DFT results

Q: What does r2SCAN with HSE06 band edges give for C on O's site in Nb2O2(SO4)3 in Pna21 (site 4a at 0.21 0.47 0.04)?
A: The zero phonon line (electron capture at charge +2) is 2.80 eV.

Task: estimate the r2SCAN+rVV10 result for a (010)-oriented CaKBr3 surface in Pnma, no. 62 (terminated by a half-occupied layer of KBr over Br).
Answer: calculated gap at face 4.68 eV

Q: What does PBEsol give for Ti2PbCaO6 in Pmc21, no. 26?
A: The magnetic moment is 0.00 μB/atom.

Q: What does PBEsol+DMFT give for NiCoFe5 in Cm, no. 8 ((100)-plane biaxial strain: -1.5%)?
A: The largest lasting moment of a d shell in the paramagnet is 2.126 μB and the largest instantaneous moment of a d shell is 2.524 μB.

Q: What does r2SCAN give for a neutral missing S atom (VS) (site 2 of 4) in ordered In1.5Ga1.5S4 in Imm2, no. 44 (28 atoms per supercell)?
A: The mean outward shift of the defect site's first shell of neighbours is -0.351 Å and the largest shift of a host atom is 1.169 Å.

Q: What does r2SCAN+U give for Tl2FeCrF6 in I4/mmm?
A: The mean Bader charge (Tl) is 0.88 e, the mean Bader charge (Fe) is 1.59 e, the mean Bader charge (Cr) is 1.59 e and the mean Bader charge (F) is -0.82 e.

Q: What does r2SCAN give for Al6Au12Ag in R-3, no. 148?
A: The unscreened plasma energy of free electrons is 4.72 eV, the least unscreened plasma energy over polarisations is 4.64 eV, the plasmonic quality −ε1/ε2 at 633 nm is 0.83, the sunlight absorbed by an opaque piece is 26 %, the daylight through a 10 nm film is 24 % and the width of hyperbolic range is 0.00 eV.

Task: estimate the r2SCAN result for InHf2N in R-3m, no. 166.
Answer: shear modulus 85.3 GPa, Young's modulus 216 GPa, Poisson ratio 0.26, density 12 g/cm³, hydrostatic bulk modulus 152 GPa and universal anisotropy index 0.48

Task: estimate the DD-r2SCANH result for CdCaPH in P63mc, no. 186.
Answer: calculated band gap 1.98 eV

Task: estimate the mBJ result for CdHgMgS3 in P3m1, no. 156.
Answer: hole mass (harmonic mean over directions) 0.593 m_e

Q: What does r2SCAN give for RhNi2Mo in Pnma, no. 62?
A: The states at the Fermi level per eV per atom of its element (Mo 4d) is 0.77, the states at the Fermi level per eV per atom of its element (Ni 3d) is 0.57 and the states at the Fermi level per eV per atom of its element (Rh 4d) is 0.51.

Task: estimate the r2SCAN+rVV10 result for AgInGeSe4 in I-4.
Answer: electron mass (in the ab plane) 0.15 m_e and electron mass (along c) 0.18 m_e

Task: estimate the PBEsol result for HfTaV2Ge2 in P4mm (remark: without LO-TO splitting).
Answer: highest zone-center phonon 332 cm-1

Task: estimate the r2SCAN+rVV10 result for SnBa2Se2S2 in P21/m, no. 11.
Answer: elastic constant (C44) 16.6 GPa, elastic constant (C55) 23.1 GPa, elastic constant (C66) 9.8 GPa, elastic constant (C15) -11.7 GPa, elastic constant (C25) 0.8 GPa and elastic constant (C35) 7.7 GPa

Q: What does r2SCAN give for IrHf2Si2 in Immm, no. 71?
A: The states at the Fermi level per eV per atom of its element (Hf 5d) is 0.77, the states at the Fermi level per eV per atom of its element (Ir 5d) is 0.63 and the states at the Fermi level per eV per atom of its element (Si 3p) is 0.12.

Task: estimate the r2SCAN result for GaSr2SbS5 in Cmc21, no. 36.
Answer: hole mass (along a) 0.47 m_e, hole mass (along c) 0.86 m_e and hole mass (along b) 7.4 m_e

Task: estimate the r2SCAN+U result for Mn3Ca2O8 in C2/m, no. 12.
Answer: bulk modulus 144 GPa
Experiment gives it a bulk modulus of 136.8 GPa (monoclinic layered, 290 K, high-pressure neutron powder diffraction).

Q: What does r2SCAN give for SnFe4Sb12 in Im-3, no. 204?
A: The magnetic moment is 0.00 μB/atom.

Q: What does r2SCAN+U give for MoNi2O5 in P1, no. 1 (remark: the magnetic order is undecided)?
A: The magnetic moment is 0.19 μB/atom.

Task: estimate the HSE06 result for the Be–vacancy complex (BeGa–VGa) in GaN (remark: Be_Ga–v_Ga can rearrange into a lower defect).
Answer: binding energy (positive if they attract) (Be_Ga(-1) + v_Ga(0) → Be_Ga–v_Ga(-1)) 0.27 eV, binding energy (positive if they attract) (Be_Ga(-1) + v_Ga(-1) → Be_Ga–v_Ga(-2)) -0.02 eV and binding energy (positive if they attract) (Be_Ga(-1) + v_Ga(-2) → Be_Ga–v_Ga(-3)) -0.35 eV

Q: What does HSE06 give for KPb2Br5 in I4/mcm?
A: The calculated band gap is 3.78 eV.
When KPb2Br5 (monoclinic, P21/c) is measured, the band gap is 4.12 eV.

Q: What does r2SCAN give for Fr3SeF7 in P4/mbm, no. 127?
A: The nearest neighbours (Se–F) is 1.94 Å and the nearest neighbours (Fr–F) is 3.05 Å.

Task: estimate the r2SCAN+rVV10 result for the cubic LaMg (110)/tetragonal LuVO4 (100) interface (remark: this method failed a lab check: work of separation).
Answer: work of separation 1.60 J/m²

Q: What does HSE06 give for MnLi5Cl8 in Cmmm, no. 65?
A: The calculated band gap is 1.97 eV.

Task: estimate the r2SCAN+rVV10 result for C10H12CoN2O8P2 in P-1, no. 2.
Answer: mean Bader basin volume (N) 12.9 Å³, mean Bader basin volume (H) 4.5 Å³, mean Bader basin volume (Co) 10.6 Å³, mean Bader basin volume (C) 10.7 Å³, mean Bader basin volume (P) 2.8 Å³ and mean Bader basin volume (O) 17.1 Å³

Task: estimate the r2SCAN+rVV10 result for Bi24PtSb7S48 in P1.
Answer: density 6.06 g/cm³, energy above competing phases 53 meV/atom and cohesive energy 3.30 eV/atom

Task: estimate the HSE06 result for CuCsIF in P3m1, no. 156.
Answer: calculated least direct gap 3.01 eV, calculated band gap with spin-orbit coupling 2.87 eV and calculated least direct gap with spin-orbit coupling 2.87 eV

Task: estimate the HSE06 result for Cu interstitial migration in TiO2 in I41/amd, no. 141 (anatase, charge state +2, unpaired electrons: 1).
Answer: migration barrier (in all three dimensions) 0.96 eV

Task: estimate the r2SCAN result for a (01-12)-oriented Ti5Al2N3 surface in R-3m, no. 166.
Answer: adsorption energy of F by r2SCAN -2.28 eV

Q: What does r2SCAN+rVV10 give for 2H-WSe2 in P63/mmc?
A: The thermal expansion at 300 K (a) is 6.5 ppm/K, the thermal expansion at 300 K (b) is 6.5 ppm/K and the thermal expansion at 300 K (c) is 9.7 ppm/K.
In the lab, WSe2 (hexagonal layered, P63/mmc) shows a linear thermal expansion coefficient of 3.5 10⁻⁶/K (monolayer, film, in the basal plane, 291 to 837 K, 4D-STEM nanobeam electron diffraction).

Task: estimate the rVV10 result for Sn2HfS2Se4 in P3m1, no. 156.
Answer: lowest optical phonon at the zone centre (negative if imaginary) 18.10 cm⁻¹

Task: estimate the r2SCAN result for Ta3SiC2 in P63/mmc.
Answer: colour CIELAB (L*) 80, colour CIELAB (a*) 2, colour CIELAB (b*) -1 and colour CIELAB (C*) 2